DFT results

With r²SCAN shifted to the HSE06 gap, we obtain for BaCe2CoN4 (Cmcm, orthorhombic) a calculated absorption onset energy minus bandgap of 0.04 eV, a direct optical absorption onset E_onset at 10 μm⁻¹ of 1.72 eV, an optical absorption coefficient for vertical transitions at a wavelength of 589 nm of 22 per μm and a η_max of an ideal 0.5 μm thick solar cell (direct transitions only) of 30.6 %.
With PET-OMat-S (machine-learned potential), we obtain for B2Ir3 (Imma, orthorhombic) a heat of formation of -0.21 eV/atom.
Calculations on AgCl3KNa (P21/m, monoclinic) with r²SCAN+rVV10 yield a 3p orbital population per K atom (occupied states) of 6.0, a K 3p-band center vs. VBM (occupied states) of -11.84 eV, a 4d orbital population per Ag atom (occupied states) of 9.9, an Ag 4d-band center vs. VBM (occupied states) of -2.02 eV, a 3p orbital population per Cl atom (occupied states) of 5.7 and a Cl 3p-band center vs. VBM (occupied states) of -1.76 eV.
Calculations on CNb2SeTe (P3m1, trigonal) with r²SCAN+rVV10 yield an incompressibility of 68 GPa.
With r²SCAN, we obtain for orthorhombic nickel monogermanide (Pnma, orthorhombic) an electron-phonon resistivity at 300 K of 11.0 micro-ohm cm. Experiment gives NiGe (Pnma) a resistivity of 22 μΩ cm (film, 295 K).
With r²SCAN, we obtain for Co2CuNb3 (P-3m1, trigonal) (+1% [11-20] uniaxial strain) a unit-cell parameter a of 4.291 Å, a lattice parameter c of 5.328 Å, a mass per unit volume of 8.934 g/cm^3, a mean nearest-neighbour distance of 2.544 Å, a shortest Cu–neighbor distance in the first coordination shell of 2.664 Å and a distance from Cu to its farthest first-shell neighbor of 2.883 Å.
With r²SCAN+rVV10, we obtain for antiperovskite OSnSr3 a DOS-weighted average phonon frequency ω_av of 145 cm⁻¹, a Debye temperature Θ_D based on the mean phonon frequency ⟨ω⟩ of 278 K, a width of the widest forbidden frequency range between phonon bands of 38 cm⁻¹, a phonon zero-point energy E_ZP of 27.0 meV per atom and a mass-specific isochoric heat capacity at 298 K of 0.298 J/(g K).
With LDA, we obtain for Al3Fe4Mn (P4/mmm, tetragonal) (+2% [001] uniaxial strain) (remark: doubtful) a strain energy of 3.149 meV per atom and a uniaxial tensile stress (negative in compression) of 4.320 GPa.